r2SCAN+U gives Cs$_{2}$CeNp$_{3}$O$_{12}$ (space group R-3m) an E$_{hull}$ of 10 meV atom⁻¹ and a calculated density of 6.29 g/cc.
hybrid DFT (HSE06) gives L12 ScPt3 (space group Pm-3m) a lattice parameter a of 3.968 Å. In experiments on ScPt3 (Pm-3m), a = 3.954 Å (diffraction).
r2SCAN+D3(BJ) predicts that beryllium telluride (space group P-3m1) has a V/N of 23.4 Å³/atom.
DFT (r2SCAN) gives GaAl3P3As (space group P3m1) a theoretical band-gap energy of 1.83 eV.
DFT (r2SCAN) gives Ti$_{3}$Zn (space group I4/mmm) an electrical resistivity at 300 K of 56.5 uOhm cm.
hybrid DFT (HSE06) gives the Zr 3d5/2 photoelectron line of ZrP$_{2}$S$_{6}$ (space group P4$_{2}$/m) a core-electron binding energy (CEBE) measured from the VB top of 179.29 eV.
r2SCAN+U predicts that NiSnO3 (space group R3c) (at 300 K) has an intragranular κ$_{lat}$ along the a axis (grain size 100 nm) of 9.0 W/mK, a κ$_{L}$ along b in a single 100 nm grain of 9.0 W/mK and a c-axis lattice thermal conductivity of a single 100 nm grain of 9.8 W/mK.
DFT (r2SCAN) gives Sc on Si's site in amorphous Si2N2O (mean over sites) (remark: the same calculation in HSE06 failed its lab check in oxides; a learned potential made the glass) an acceptor ionization energy (-/0) of 0.38 eV.
r2SCAN+rVV10 predicts that CoPtSe$_{4}$ (space group P2/m) (uniaxial strain ε = -3% along [010]) has a lattice parameter a of 5.073 Å, a lattice parameter b of 3.513 Å, a c-axis lattice parameter of 6.361 Å, a calculated density of 8.350 g/cc, a ⟨d$_{NN}$⟩ of 2.389 Å and a distance from cobalt to the closest atom in its first coordination shell of 2.368 Å.
DFT (r2SCAN) gives InAl$_{4}$S$_{7}$ (space group Pmn2$_{1}$) a shear modulus μ of 17.9 GPa, a Young's modulus of 42.6 GPa, a transverse contraction ratio of 0.19, a calculated density of 2.55 g/cc, a bulk modulus (K) of 23.1 GPa and a universal anisotropy of 0.42.
DFT (r2SCAN) gives a substitutionally disordered alloy of CaZr$_{0.75}$Rh$_{0.25}$O$_{3}$ (space group Pnma) an average magnitude of the local Rh spin moment (atomic spheres) of 0.53 Bohr magnetons.
hybrid DFT (HSE06) predicts that Ni$_{3}$O$_{4}$ (space group Cmmm) has a high-frequency dielectric constant of 6.00, a n of 2.45, a Δn of 0.648, a sub-gap reflectivity R of 0.177 and an electronic polarisability of 10.4 Å³ per formula unit.
r2SCAN+rVV10 predicts that Na2CaSnAs2 (space group Pmc21) has a ΔH$_{f}$ of -0.71 eV per atom.
r2SCAN+rVV10 predicts that a Ni (001)/Sb$_{2}$O$_{3}$ (100) stack (remark: this method failed a lab check: a work of adhesion's change between two substrates) has an ideal work of separation (W$_{sep}$) of 0.85 J/m², an adhesion energy W$_{ad}$ (capped at twice the metal's surface energy) of 0.85 J/m² and a contact angle of 135 deg.
hybrid DFT (HSE06) predicts that Sn3PbSi2 (space group Imm2) (+3.6% biaxial strain in the (100) plane) has a V/N of 32.0 Å³/atom.
DFT (r2SCAN) gives NaIn$_{2}$I$_{3}$ (space group Immm) (ε$_{biax}$ = -4.5% in the (010) plane, all other strains zero) (remark: without LO-TO splitting) a highest Γ-point phonon frequency of 169 cm⁻¹.
DFT (r2SCAN) predicts that CaAsP (space group Pm) has a phonon contribution to the Helmholtz free energy (T = 50 K) of 35 meV atom⁻¹, a phonon contribution to the Helmholtz free energy (T = 100 K) of 31 meV atom⁻¹, a phonon contribution to the Helmholtz free energy (T = 200 K) of 15 meV atom⁻¹, a phonon contribution to the Helmholtz free energy (T = 298 K) of -13 meV atom⁻¹, a phonon contribution to the Helmholtz free energy (T = 600 K) of -139 meV atom⁻¹ and a phonon contribution to the Helmholtz free energy (T = 1000 K) of -365 meV atom⁻¹.
r2SCAN+U+rVV10 gives the (301) surface of CaCu$_{4}$O$_{5}$ (space group Pmmn) (remark: may be polar) an E$_{surf}$ of 1.14 J/m².
r2SCAN+rVV10 predicts that Ga$_{3}$Te$_{3}$I (space group Pnma) has a ∂E$_{g}$/∂p of -15.5 meV/GPa, a theoretical dE_g/d ln V of 0.26 eV, a theoretical rate of change of the minimum vertical gap with the natural logarithm of volume of 0.16 eV and a bulk modulus (K) of 17.1 GPa.
DFT (r2SCAN) predicts that α-Mg$_{4}$B$_{2}$S$_{6}$O$_{25}$ (for T = 600 K) has an intragranular κ$_{lat}$ along the a axis (grain size 100 nm) of 2.0 W/mK and a κ$_{L}$ along b in a single 100 nm grain of 2.0 W/mK.
r2SCAN+rVV10 gives RbLiPaTe$_{4}$ (space group P2$_{1}$/m) a ΔH$_{f}$ of -1.02 eV per atom.
r2SCAN+U gives TlNiPtO$_{4}$ (space group Imma) a ΔH$_{f}$ of -0.87 eV per atom.
hybrid DFT (HSE06) gives Cs$_{3}$AgCr$_{2}$O$_{8}$ (space group P-3m1) a theoretical band-gap energy of 4.16 eV.
DFT (r2SCAN) gives KGe$_{3}$TaO$_{9}$ (space group P-6c2) a number of 3p electrons per potassium atom in filled states of 6.0, a DOS-weighted average of E − E$_{VBM}$ over occupied K 3p states of -10.92 eV, a number of 4s electrons per germanium atom in filled states of 0.5, a DOS-weighted average of E − E$_{VBM}$ over occupied Ge 4s states of -7.31 eV, a number of 4p electrons per germanium atom in filled states of 0.9 and a DOS-weighted average of E − E$_{VBM}$ over occupied Ge 4p states of -4.00 eV.
r2SCAN+rVV10 gives the (112) surface of ordered Ga$_{0.5}$Al$_{0.5}$Sb (space group P-4m2) (GaAlSb$_{2}$-terminated, with GaAlSb$_{2}$ beneath) an E$_{surf}$ of 0.73 J/m².
r2SCAN+rVV10 predicts that anti-Ruddlesden–Popper Ca$_{4}$Bi$_{2}$O (001) with a fcc Al (110) overlayer, lattice match 2 has a shortest film–substrate distance of 2.90 Å and an interface dipole potential step ΔV of 0.875 eV.
BEEF-vdW predicts that ZrRuSi (space group Pnma) has a N(E) within ~0.4 eV of E$_{F}$ of 0.528 states/eV per atom.
MACE-MPA-0 (machine-learned potential) predicts that L21 TiRu$_{2}$Ge (remark: without LO-TO splitting) has a highest Γ-point phonon frequency of 258 cm⁻¹.
r2SCAN+rVV10 predicts that PtSTe/PtS$_{2}$ bilayer has a binding energy per unit area of 15.3 meV/Å^2, a d$_{interlayer}$ of 3.55 Å and a potential step due to the interface dipole of -0.317 eV.
r2SCAN+rVV10 shifted to the HSE06 gap gives (XeF$_{2}$)(N$_{2}$O$_{4}$) (space group P-1) a refractive index n for 589 nm light polarised at 16° to the c axis of 1.65, a RI at 589 nm (vibration direction 20° from b) of 1.79 and a refractive index at 589 nm for light polarized at 16° to a of 1.90.
DFT-PBEsol predicts that TiMnIrCu (space group P4$_{2}$/mmc) has an elastic stiffness coefficient c$_{13}$ of 166.7 GPa, an elastic stiffness coefficient c$_{33}$ of 325.3 GPa, an elastic stiffness coefficient c$_{44}$ of 128.5 GPa, a largest local spin magnetic moment μ$_{spin}$ of 2.683 Bohr magnetons, a ν (Hill average) of 0.297 and an isotropic aggregate V$_{P}$ of 5.196 km/s.
r2SCAN+rVV10 predicts that amorphous ZnO–SnO$_{2}$ (70 mol% ZnO, 30 mol% SnO$_{2}$) (remark: a learned potential made the glass) has a mass density (ρ) of 6.05 g/cc.